Calculated properties

PBEsol predicts that LaCaN2H (P6_3mc) has a calculated density of 4.95 g/cm^3.

HSE06, with the vacuum from r2SCAN gives the (100) surface of CaYAlO4 (I4mm) (against: InP) a surface HSE06 ionization potential of 5.72 eV and a surface electron affinity (EA) from the HSE06 hybrid functional of 0.57 eV.

WC predicts that bcc elemental lead (remark: doubtful: it includes the strain energy of another functional's geometry) has an E − E_fcc of 46.37 meV/atom.

r2SCAN gives HfNiS2 (P6_3mc) a calculated density of 7.47 g/cm^3 and a cohesive energy Ec of 5.54 eV per atom.

r2SCAN predicts that L12 Rh3Sc has a ΔEf of -0.65 eV per atom. In the lab, it shows a formation enthalpy of -206.8 kJ/mol (powder, direct synthesis calorimetry).

r2SCAN predicts that VMnLi4O8 (F-43m) has a total magnetic moment per atom of 0.00 μB per atom.

DD-r2SCANH with spin-orbit coupling gives YAuO2 (P63/mmc) a computed bandgap energy of 3.97 eV.

r2SCAN gives ReCo3Si4 (R3) a largest local moment of 0.76 Bohr magnetons, a volume magnetization μ0M of 0.25 T, an absolute DOS spin polarization at EF of 68 % and an energetic preference for ferromagnetism over the lowest-lying alternative ordering of 9 meV per magnetic atom.